Computed values

| compound | symmetry | system | theory | remark | calculated band gap [eV] | experiment |
|---|---|---|---|---|---|---|
| C6H2N3O7Tl | P2_1/c, no. 14 | - | hybrid DFT (HSE06) | - | 2.8 | - |
| Cl1 Se1 Y1 | Pmmn, no. 59 | - | HSE06+D3 | - | 3.3 | - |
| Zr2AgZn2 | P4/mbm | - | DFT (r2SCAN) | - | 0.0 | - |
| Cu1 Mo1 Nb1 Ti1 | F-43m, no. 216 | +1% biaxial strain parallel to (001), zero out-of-plane strain | hybrid DFT (HSE06) | - | 0.0 | - |
| C48H20Cl4 | P-1, no. 2 | at a pressure of 2 GPa | LC-ωPBE | - | 6.4 | - |
| As2 Gd1 Y1 | R-3m, no. 166 | - | DFT (PBEsol) | - | 0.0 | - |
| Li1 Na3 O6 Pb2 | C2/m, no. 12 | - | hybrid DFT (HSE06) | - | 2.7 | - |
| C16H18OS | P-1, no. 2 | - | hybrid DFT (HSE06) | - | 4.9 | - |
| Ba2 Ir1 O6 Zn1 | R-3m, no. 166 | - | DFT (r2SCAN) | - | 0.8 | - |
| Cd1 K2 S4 Si1 | C2, no. 5 | - | DD-RSH-CAM | - | 4.7 | - |
| Ni1 P1 Sc1 | Pnma, no. 62 | - | DFT (PBEsol) | - | 0.0 | - |
| Ne | Fm-3m, no. 225 | - | r2SCAN+D3(BJ) | - | 13.2 | Ne (Fm-3m): band gap = 21.58 eV (at an unstated temperature, by optical transmission, on a film) |
| 1T-NbTe2 | - | uniaxial ε_[11-20] = +2.25%, ε⊥ = 0 | HSE06+D3(BJ) | - | 0.0 | unstrained NbTe2 (phase not stated): band gap = 0 eV (metallic, no gap) |
| As1 Bi1 C1 Na2 O7 | P2_1/m, no. 11 | - | hybrid DFT (HSE06) | - | 4.9 | - |
| CaNi(CO3)2 | R-3 | - | hybrid DFT (HSE06) | - | 5.3 | - |
| Al1 Ru3 Ta2 | Cmmm, no. 65 | - | optB88-vdW | - | 0.0 | - |
| F1 Se1 Y1 | Pnma, no. 62 | - | DFT (r2SCAN) | doubtful | 2.8 | - |
| HfTaAl2 | Cmmm | - | MS1 | - | 0.0 | - |
| Cu2 Na2 O6 Te1 | C2/m, no. 12 | - | hybrid DFT (HSE06) | - | 3.9 | - |
| Zr2ON2 | P1 | - | hybrid DFT (HSE06) | - | 2.8 | - |
| rhombohedral Sb | - | - | HSEsol | - | 0.0 | Sb (amorphous): band gap = 0.1 eV |
| Ge1 Hg1 Se1 | Pmn2_1, no. 31 | - | hybrid DFT (HSE06) | - | 0.5 | - |
| La4Rh4InPb | C2/m | on the lattice of La4Rh4InGa | DFT (r2SCAN) | - | 0.0 | - |
| F1 Hg1 | I4/mmm, no. 139 | - | r2SCAN+rVV10, corrected for spin-orbit coupling | - | 1.6 | - |
| Cd1 Cl2 | - | freestanding sheet | HSE06@PBE | - | 5.3 | - |
| C14H4S12 | P-1, no. 2 | - | r2SCAN+D3(BJ) | - | 1.2 | - |
| Au1 Ba1 Ni1 P1 | P4/nmm, no. 129 | - | hybrid DFT (HSE06) | - | 0.0 | - |
| Mg1 Mn1 O7 P2 | C2, no. 5 | - | r2SCAN+U | - | 4.6 | - |
| Cd5 Pt1 | P-62m, no. 189 | at the lattice parameters of PtAg5 | LDA+SOC | - | 0.0 | - |
| Ca2 Sb2 Zn1 | Ibam, no. 72 | - | r2SCAN+rVV10 | - | 0.0 | - |
| Mn2 Na3 Se6 Zr1 | C2/m, no. 12 | - | DFT (r2SCAN) | - | 0.0 | - |
| Ag2 Se3 Si1 | P2_1/c, no. 14 | ε_[010] = -2.4%, uniaxial | r2SCAN50 | - | 4.4 | - |